{"formula": "cubic YTe7", "sg": "Pm-3m", "xc": "DFT (PBE)", "net magnetic moment μ [Bohr magnetons per atom]": 0.0}
{"formula": "WSi", "sg": "Pm-3m", "case": "on the lattice of RuSi", "xc": "DFT (PBE)", "D(E) averaged from about 0.2 eV below to about 0.2 eV above E_F [states/eV per atom]": 0.966, "mean Fermi speed [10⁵ m/s]": 5.132, "intraband plasma frequency ω_p (isotropic average) [eV]": 9.062, "orientationally averaged ρλ figure of merit [10⁻¹⁶ Ω m²]": 3.888}
{"formula": "B1 scandium monosulfide", "case": "at 4 GPa", "xc": "PW91", "computed VBM–CBM gap [eV]": 0.0, "observed": "ScS (Fm-3m) at ambient pressure: band gap 0 eV (metallic, no gap)"}
{"formula": "zinc blende ZnS", "sg": "F-43m", "case": "+2.4% biaxial strain in the (001) plane", "xc": "DFT-LDA", "hole effective mass m_h* harmonically averaged over directions [m0]": 0.330, "strain energy [meV per atom]": 6.502, "average in-plane normal stress (+ tensile, − compressive) [GPa]": 2.277, "observed": "unstrained ZnS (zincblende, F-43m): hole mass 0.59 m_e (300 K)"}
{"formula": "orthorhombic AgCuS (silver copper sulfide)", "sg": "Pnma", "xc": "r2SCAN meta-GGA", "crystal density [g/cm^3]": 6.33, "formation energy with respect to competing phases [meV per atom]": 12, "energy of cohesion [eV per atom]": 3.42, "observed": "AgCuS (stromeyerite, Cmcm): density 6.26 g/cm³ (calculated from X-ray cell)"}
{"formula": "trigonal VHf2CN2", "sg": "P3m1", "xc": "DFT (PBEsol)", "remark": "without LO-TO splitting", "ω_max(Γ) [cm⁻¹]": 647}
{"formula": "orthorhombic ScTeI", "sg": "Pmmn", "xc": "r2SCAN+D4", "mean atomic volume [A^3/atom]": 34}
{"formula": "AlB2-type lutetium diboride", "sg": "P6/mmm", "xc": "DFT-LDA", "frequency of the lowest Γ-point optical mode (negative values denote imaginary frequencies) [cm⁻¹]": 370.1}
{"formula": "Li2CdBr4", "sg": "Pmn21", "xc": "r2SCAN+rVV10", "remark": "without LO-TO splitting", "ω_max(Γ) [cm⁻¹]": 350}
{"formula": "LaSnPb2", "sg": "P4/mmm", "xc": "PET-OMAD-S (machine-learned potential)", "incompressibility [GPa]": 48}
{"formula": "monoclinic HfTiO4 (hafnium titanate)", "sg": "P2/c", "xc": "PET-OMAD, Reuss's bound at 300 K (on a structure that the potential relaxed and DFT didn't)", "bulk modulus in the Reuss approximation at room temperature computed with a machine-learned force field [GPa]": 174, "observed": "HfTiO4 (columbite-type (alpha-PbO2), disordered cations, Pbcn): bulk modulus 147 GPa (ceramic, 300 K, high-pressure x-ray diffraction)"}
{"formula": "cubic SrH2 (strontium hydride)", "sg": "Fm-3m", "xc": "r2SCAN meta-GGA", "mean atomic volume [A^3/atom]": 17, "observed": "SrH2 (Pnma): volume 14.93 Å³/atom (293 K, diffraction)"}
{"formula": "LiP3S2", "sg": "P-3m1", "xc": "time-dependent LDA", "main peak position of the TDDFT energy-loss function [eV]": 20.7}
{"formula": "Sr2NI", "sg": "R-3m", "xc": "the Bethe-Salpeter equation (on r2SCAN's bands)", "S_1 exciton binding energy (BSE) [eV]": 0.354, "splitting between the lowest singlet and the lowest bright exciton [meV]": 22, "energy of the lowest singlet exciton relative to the lowest triplet [meV]": 44.2}
{"formula": "cubic Fe7Mn4Ge4", "sg": "P-43m", "xc": "DFT (PBE)", "formation energy [eV per atom]": -0.1}
{"formula": "tetragonal Pb2NaBrF4", "sg": "P4/mmm", "xc": "r2SCAN meta-GGA", "static relative permittivity ε_s entering the polaron model": 16.5}
{"formula": "orthorhombic AlCaLi", "sg": "Imma", "xc": "r2SCAN meta-GGA", "crystal density [g/cm^3]": 1.78, "formation energy with respect to competing phases [meV per atom]": 2, "energy of cohesion [eV per atom]": 2.61, "density of states at the Fermi level [per eV per atom]": 0.46}
{"formula": "monoclinic ReRbO2Cl4", "sg": "C2", "case": "no spin", "xc": "r2SCAN+rVV10", "crystal density [g/cm^3]": 3.92, "energy of cohesion [eV per atom]": 3.93}
{"formula": "rhombohedral AlBN2", "sg": "R3m", "case": "-0.8% biaxial strain in the (0001) plane", "xc": "optB88-vdW", "strain energy [meV per atom]": 1.891, "average in-plane normal stress (+ tensile, − compressive) [GPa]": -4.622}
{"formula": "orthorhombic OsBr4 (osmium tetrabromide)", "sg": "Cmmm", "xc": "r2SCAN meta-GGA", "maximum local magnetic moment [μ_B]": 1.12, "net magnetization [T]": 0.00, "energy gain of the FM state over the most stable alternative spin configuration [meV per magnetic atom]": -9.5}
{"formula": "hexagonal YTe (yttrium monotelluride)", "sg": "P-6m2", "xc": "DFT (PBEsol)", "crystal density [g/cm^3]": 6.349, "average nearest-neighbor distance ⟨d_NN⟩ [angstrom]": 3.074, "a [angstrom]": 4.043, "c [angstrom]": 4.000, "avg. NN distance at the Y site (6 neighbors) [angstrom]": 3.074}
{"formula": "hexagonal SnRhTa", "sg": "P6_3/mmc", "xc": "r2SCAN meta-GGA", "crystal density [g/cm^3]": 12.99, "formation energy with respect to competing phases [meV per atom]": 231, "energy of cohesion [eV per atom]": 5.84, "density of states at the Fermi level [per eV per atom]": 0.60}
{"formula": "Mn2PdAu", "sg": "I4/mmm", "xc": "r2SCAN meta-GGA", "net magnetic moment μ [Bohr magnetons per atom]": 0.0}
{"formula": "rhombohedral HfSe2 (hafnium diselenide)", "sg": "R-3m", "xc": "r2SCAN meta-GGA", "CBM effective mass [m0]": 0.37}